* Rb2YbCuCl6 (Fm-3m): r²SCAN+rVV10 absolute local spin moment on Yb including SOC 0.53 Bohr magnetons, absolute local spin moment on Cu including SOC 0.26 Bohr magnetons, net μ_spin (SOC) 0.89 μB per formula unit
* ZnN6 (C2), (010) biaxial strain, ε = +2.4%: HSE06+BSE ground-state direct-exciton binding energy 2.564 eV, energy of the lowest optically active exciton 4.115 eV
* Hf3GaN2 (P63/mmc): HLE17 density of states within about 0.4 eV of the Fermi energy 0.393 states/eV per atom
* Li3Fe2O5 (C2/c): PBEsol+DMFT at 600 K, paramagnetic maximum root-mean-square z component of the instantaneous local moment in DMFT 4.65 Bohr magnetons, maximum persistent local magnetic moment along one axis in the paramagnetic state (DMFT) 4.61 Bohr magnetons, DMFT band gap in the paramagnetic phase 0.0 eV
* WTaGe2Si2 (Amm2): PET-OMat-S (machine-learned potential) lowest zone-center optical phonon frequency (negative if imaginary) 115.0 cm^-1
* Li4Au5 (I4/mmm): DFT (r2SCAN) real part of the dielectric constant at a wavelength of 633 nm -14, ε″(633 nm) 14
* Dy5S7 (C2/m): DFT (r2SCAN) unscreened Drude plasma energy 2.21 eV, lowest of the three principal unscreened plasma energies 0.98 eV, first (lowest) plasmon energy 1.26 eV, width of the transparency window above the plasmon 0.22 eV, αs (opaque sample) 77 %, VLT (10 nm film) 88 %
* Mg2TiNb2In (Cm), superlattice period 2 + 2: DFT (PBEsol) ρ 5.763 g/cc, average nearest-neighbour interatomic distance 2.850 Å, lattice constant a 15.71 Å, lattice constant b 2.969 Å, lattice constant c 9.816 Å, angle between the a and c axes of the conventional cell 91.58 °
* CoNiF2Br2 (Pm): r²SCAN+rVV10 ρ 4.764 g/cc, average nearest-neighbour interatomic distance 2.170 Å, mean interatomic distance between cobalt and its 3 nearest neighbouring atoms 2.070 Å, mean interatomic distance between nickel and its 3 nearest neighbouring atoms 2.065 Å
* Ag2ZnIn (P4/mmm): DFT (r2SCAN) silver electric field gradient (Vzz) -0.72 ×10²¹ V/m², EFG asymmetry parameter η at the Ag site 0.00, zinc electric field gradient (Vzz) 2.52 ×10²¹ V/m², EFG asymmetry parameter η at the Zn site 0.00, magnitude of e²qQ/h at the Zn site 7.42 MHz, highest-frequency Zn NQR line 2.23 MHz
* PbMnO3 (P2/c): r²SCAN+U+rVV10 net μ_spin (SOC) 3.01 μB per formula unit
* Cu on β-Ga2O3(010): r²SCAN with HSE06 band edges (remark: this method failed its lab check) electron injection barrier 1.31 eV, hole injection barrier 2.87 eV [experiment: Cu on Ga2O3 (β): Schottky barrier for electrons 1.32 eV (film, 1.6e+18 carriers per cm³, n-type, sputtered contact on PLD epilayer, ideality factor 1.03, I-V)]
* ScOCl (Pmmn), sheet, 3 layers: r²SCAN+rVV10 electron effective mass 1.24 m_e
* half-Heusler LiGaSi: HSE06 with spin–orbit coupling Seebeck coefficient α at 300 K without doping 178 μV K⁻¹, Seebeck coefficient α at 600 K without doping 128 μV K⁻¹, Seebeck coefficient α at 900 K without doping 104 μV K⁻¹
* Sc8TiSi7O28 (Cm), spin-paired calculation: r²SCAN0 calculated bandgap energy 7.3 eV
* Y3GeTe2 (Immm): r²SCAN+rVV10 interband ε2 at 3 eV 7.8, interband ε2 at 5 eV 8.5
* Zr4O (Pm-3m): DFT (r2SCAN) partial DOS of Zr 4d states at EF per eV and Zr atom 0.67, partial DOS of O 2p states at EF per eV and O atom 0.025
* CoAg7 (Fmmm): DFT (r2SCAN) E_f 0.1 eV/atom
* Na5Y4Si4O16F (I-4): DFT (r2SCAN) ω_max 1040 cm^-1, highest zone-centre LO frequency 1037 cm^-1, first moment of the normalized phonon density of states 392 cm^-1, Debye temperature from the first moment of the phonon density of states 753 K, largest phonon DOS gap 282 cm^-1, zero-point energy (ZPE) 73.0 meV per atom
* Ta2NiAl3 (R-3m), Ag-for-Ni substitution (Ag_Ni), 1 of 4 replaced: DFT (r2SCAN) density of states within about 0.4 eV of the Fermi energy 0.441 states/eV per atom
* V2Se3 (P-31c): DFT (r2SCAN) density of states within about 0.4 eV of the Fermi energy 0.616 states/eV per atom, spin polarization near EF 98.70 %, maximum spin magnetic moment on a single atom 2.073 Bohr magnetons
* BaRuSi (Cmcm): r²SCAN+rVV10 real part of the dielectric constant at a wavelength of 633 nm 4.8, ε″(633 nm) 7.7
* ordered Mg0.4Cd0.4Zn0.2S (Cm): DFT (LDA) (remark: doubtful) hole eff. mass (directional harmonic avg.) 0.482 m_e
* C-type Yb2Si2O7: DFT (r2SCAN) nearest-neighbour Si–O distance 1.62 Å, nearest-neighbour Yb–O distance 2.21 Å
* BaPdAs2 (Cmcm): r²SCAN with spin–orbit coupling (remark: The undoped crystal's own electrons and holes change the coefficient by 10 μV/K or more up to 10²¹ per cm³ at 300 K, up to 10²¹ at 600 K and up to 10²¹ at 900 K, and the second set's often at heavier doping and lower temperature too. Those values, of which some even have their sign reversed, hang on the overlap, and on giving electrons and holes the same relaxation time. r2SCAN can close a real gap) Seebeck coefficient α at 600 K without doping 1 μV K⁻¹, Seebeck coefficient α at 900 K without doping -5 μV K⁻¹
* Ruddlesden-Popper Sr2HfO4 (I4/mmm): hybrid DFT (HSE06) calculated direct gap Eg^dir 5.44 eV, calculated SOC-corrected band gap 5.26 eV, calculated Eg^dir (with SOC) 5.38 eV
* C15H13Br3N2O3 (P-1): r²SCAN+rVV10 ⟨V_Bader⟩(C) 9.7 Å3, ⟨V_Bader⟩(H) 5.6 Å3, ⟨V_Bader⟩(O) 16.0 Å3, ⟨V_Bader⟩(N) 11.8 Å3, ⟨V_Bader⟩(Br) 36.7 Å3
* MnFe2Co3 (P4/mmm): r²SCAN+DMFT at 600 K with a fixed double counting magnetic-ion contribution to the states at the poorer edge of the DMFT gap (0 if there is no gap or a wide band sets it) 0.00 %
* LiGdSi2N4 (I-4): an estimate of Ce³⁺'s light (r²SCAN+U ΔSCF and a learned potential's force constants) Ce(III) luminescence Stokes shift (est.) 0.14 eV, estimated bandwidth of each component of the Ce³⁺ emission doublet at 300 K 159 meV
* MnFeB3 (Cmcm), u: 7.2, double counting: fixed, bands: pbesol, kelvin: 600: PBEsol+DMFT at 600 K with U = 7.2 eV and a fixed double counting magnetic-ion contribution to the states at the poorer edge of the DMFT gap (0 if there is no gap or a wide band sets it) 0.00 %
* ScPdBi (P63/mmc): DFT (r2SCAN) E_f -0.6 eV/atom
* Hf2Fe9Al8 (R-3m): DFT (r2SCAN) absolute local spin moment on Hf including SOC 0.18 Bohr magnetons